Simulation summary

Task: estimate the DFT (LDA) result for LiBi (space group P4/mmm).
Answer: DOS within ~0.2 eV of E_F 0.322 states/eV per atom and Fermi velocity averaged over the Fermi surface 13.07 10⁵ m/s

Q: What does hybrid DFT (HSE06) give for W2YbNaO8 (space group I-4, No. 82)?
A: The theoretical lowest direct bandgap is 4.27 eV.

Task: estimate the DFT (r2SCAN) result for NaCuNb2O6 (space group C2/m).
Answer: ρ_calc 4.45 g/cm3, energy above the convex hull of competing phases 37 meV atom⁻¹ and E_coh 5.92 eV atom⁻¹

Task: estimate the phonons alone in r2SCAN, at 300 K result for CuSrGe (space group P-6m2, No. 187).
Answer: r2SCAN electron mean free path at 300 K 6.6 nm

Q: What does r2SCAN+rVV10 with independent particles and r2SCAN+rVV10's gap, at long wavelengths give for demicheleite-(Cl) (bismuth sulfide chloride)?
A: The IPA birefringence Δn(0) in the static limit is 0.237 and the long-wavelength refractive index (IPA) is 2.77.

Q: What does DFT-PBEsol give for B2 TiRu (space group Pm-3m) (+1% biaxial strain in the (001) plane)?
A: The ρλ figure of merit for basal-plane transport is 14.96 10⁻¹⁶ Ω m², the ρ_0 × λ (∥ c) is 14.70 10⁻¹⁶ Ω m², the strain-induced change in total energy is 4.248 meV atom⁻¹ and the half-trace of the in-plane stress tensor (compression negative) is 4.723 GPa.

Task: estimate the DFT-PBEsol result for w-BN (space group P63mc).
Answer: hole effective mass (harmonic mean over directions) 0.692 m₀, G_VRH 388.9 GPa, VRH-averaged elastic modulus E 873.0 GPa, elastic constant C11 948.8 GPa and elastic constant C12 139.3 GPa
In the lab, BN (cubic, F-43m) shows a shear modulus of 409 GPa (isotropic average). In the lab, BN (hexagonal, P63/mmc) shows a Young's modulus of 33.9 GPa (ceramic, 296 K, hot-pressed, anisotropic, perpendicular direction).

Q: What does DFT (r2SCAN) give for Zr3HfCs2O9 (space group R3m, No. 160)?
A: The enthalpy of formation is -3.24 eV atom⁻¹.

Task: estimate the r2SCAN+rVV10 result for SrCu2Ga (space group R-3m).
Answer: largest principal plasma frequency 6.91 eV and largest minus smallest principal plasma frequency 4.47 eV

Task: estimate the r2SCAN+rVV10, for the best-conducting or the mean polarisation result for η-InCu2.
Answer: lowest plasmon resonance energy (max-conductivity or avg. polarization) 12.75 eV

Task: estimate the DFT (r2SCAN) result for MgZnTe2 (space group R3m).
Answer: theoretical energy gap 1.92 eV

Task: estimate the Stillinger-Weber (force field) result for ordered Hg0.5Zn0.5S0.5Se0.5 (space group R3m, No. 160).
Answer: frequency of the lowest Γ-point optical mode (negative values denote imaginary frequencies) 74.97 1/cm

Task: estimate the hybrid DFT (HSE06) result for SnCdTeO6 (space group P312, No. 149).
Answer: theoretical lowest direct bandgap 3.77 eV, ρ_calc 6.48 g/cm3 and energy above the convex hull of competing phases 22 meV atom⁻¹

Q: What does r2SCAN+U+rVV10 give for TcWCl6 (space group C2, No. 5)?
A: The ρ_calc is 4.44 g/cm3.

Task: estimate the PET-MAD-S 1.6 (machine-learned potential) result for wurtzite AlN (space group P63mc) (+1% biaxial strain in the (0001) plane).
Answer: strain-induced change in total energy 2.804 meV atom⁻¹ and half-trace of the in-plane stress tensor (compression negative) 4.235 GPa

Task: estimate the DFT-PBEsol result for CrRb2F6 (space group Fm-3m, No. 225) (+3% (001) biaxial strain).
Answer: spin polarization near the Fermi level 100 %, max. atomic spin moment m_s 1.885 μ_B, strain-induced change in total energy 1.398 meV atom⁻¹ and half-trace of the in-plane stress tensor (compression negative) 0.721 GPa

Task: estimate the DFT-PBEsol result for NiSi3P4 (space group I-42m, No. 121).
Answer: frequency of the lowest Γ-point optical mode (negative values denote imaginary frequencies) 129.8 1/cm, directionally averaged lattice thermal conductivity κ_L at 300 K 36.00 W/mK, lattice thermal conductivity perpendicular to the c axis at 300 K 37.12 W/mK, lattice thermal conductivity κ_L along c at 300 K 33.74 W/mK and orientation-averaged phonon thermal conductivity at 300 K for isotopically pure material 37.23 W/mK
Measurements on it find a thermal conductivity of 10 W/(m K) (polycrystal, 300 K, PPMS thermal transport option).

Q: What does DFT-PBEsol give for ordered Mg0.5Cd0.5SnO3 (space group R3, No. 146)?
A: The hole effective mass (harmonic mean over directions) is 2.188 m₀, the G_VRH is 61.07 GPa, the VRH-averaged elastic modulus E is 160.6 GPa, the elastic constant C11 is 276.9 GPa and the elastic constant C12 is 133.3 GPa.

Q: What does DFT (r2SCAN) give for Os2RuNbLu2 (space group P4/mmm, No. 123)?
A: The ρ_calc is 14.67 g/cm3, the energy above the convex hull of competing phases is 12 meV atom⁻¹, the E_coh is 6.70 eV atom⁻¹ and the DOS(E_F) is 0.23 per eV per atom.

Q: What does PBEsol+D3(BJ) give for MgCdZnTe3 (space group P3m1)?
A: The hole effective mass (harmonic mean over directions) is 0.231 m₀.

Q: What does DFT-PBE give for Cs2Se3 (space group Cmc21, No. 36)?
A: The m_e* is 0.55 m₀.

Task: estimate the r2SCANh result for Rb2PdAu2(CN)4 (space group P-1).
Answer: mean atomic volume 20.5 Å³/atom

Task: estimate the DFT (r2SCAN) result for RhRu2TcB6 (space group P-6m2, No. 187).
Answer: energy above the convex hull of competing phases 30 meV atom⁻¹ and DOS(E_F) 0.25 per eV per atom

Task: estimate the DFT (r2SCAN) result for Pt2BaB2C (space group I4/mmm, No. 139).
Answer: ρ_calc 10.91 g/cm3, E_coh 6.01 eV atom⁻¹ and DOS(E_F) 0.14 per eV per atom